| compound | symmetry | functional | high-frequency dielectric constant ε∞ (r2SCAN) | expt. |
|---|---|---|---|---|
| TlInBr2 | Pmmn | r2SCAN meta-GGA | 6.04 | - |
| triclinic Li₂Si₆O₁₃ | No. 2 | r2SCAN meta-GGA | 2.22 | - |
| Li4H3F | P3m1 | r2SCAN meta-GGA | 2.65 | - |
| cubic HgAl₂Se₄ | No. 227 | r2SCAN meta-GGA | 8.67 | - |
| monoclinic BaCeAg₂O₄ | No. 12 | r2SCAN meta-GGA | 4.67 | - |
| orthorhombic CsAgCl₂ | - | r2SCAN meta-GGA | 3.10 | - |
| tetragonal Rb₂TiBr₄F₂ | No. 139 | r2SCAN meta-GGA | 3.13 | - |
| hexagonal WSi₂P₄ | No. 194 | r2SCAN meta-GGA | 13.63 | - |
| monoclinic Sr₂GaTaO₆ | No. 12 | r2SCAN meta-GGA | 4.17 | - |
| rhombohedral RhBO₃ | No. 167 | r2SCAN meta-GGA | 6.91 | - |
| SnBr2 | Pnma | r2SCAN meta-GGA | 5.48 | - |
| orthorhombic CsPb₂Ta₃O₁₀ | No. 38 | r2SCAN meta-GGA | 4.62 | - |
| spinel ZnGa2O4 | Fd-3m | r2SCAN meta-GGA | 3.85 | electronic permittivity = 3.78 (single crystal, infrared ellipsometry) |
| orthorhombic Cs₂NaGaP₂ | No. 72 | r2SCAN meta-GGA | 6.12 | - |
| rhombohedral CaCdO₂ | No. 166 | r2SCAN meta-GGA | 4.25 | - |
| tetragonal MgI₂ | No. 137 | r2SCAN meta-GGA | 3.38 | - |
| 3R β-CuSCN | No. 160 | r2SCAN meta-GGA | 4.60 | - |
| trigonal Rb₂HfF₆ | No. 164 | r2SCAN meta-GGA | 2.13 | - |
| tetragonal LiOH | No. 129 | r2SCAN meta-GGA | 2.19 | - |
| wurtzite LiI | - | r2SCAN meta-GGA | 3.07 | LiI (phase not stated): electronic permittivity = 3.8 (square of refractive index) |
| KCuC2 | P42/mmc | r2SCAN meta-GGA | 3.83 | - |
| cubic Ag₃CuBr₄ | No. 215 | r2SCAN meta-GGA | 4.53 | - |
| monoclinic AlSeCl | No. 11 | r2SCAN meta-GGA | 3.63 | - |
| KCuSe | P63/mmc | r2SCAN meta-GGA | 6.56 | - |
| sulvanite-type Cu₃NbS₄ | No. 215 | r2SCAN meta-GGA | 5.80 | - |
| K2Cd(N3)4 | I-4 | r2SCAN meta-GGA | 2.48 | - |
| tetragonal CsInF₄ | No. 123 | r2SCAN meta-GGA | 2.17 | - |
| orthorhombic NaMgAl(CN₂)F₄ | No. 62 | r2SCAN meta-GGA | 2.32 | - |
| 2H-MoS2 | P63/mmc | r2SCAN meta-GGA | 11.64 | electronic permittivity = 15.2 (2H, in the basal plane, infrared reflectivity) |
| monoclinic ZrTiSe₄ | No. 13 | r2SCAN meta-GGA | 15.71 | - |
| monoclinic Ba₂TaN₃ | No. 15 | r2SCAN meta-GGA | 5.72 | - |
| CsAgBr2 | Cmcm | r2SCAN meta-GGA | 3.48 | - |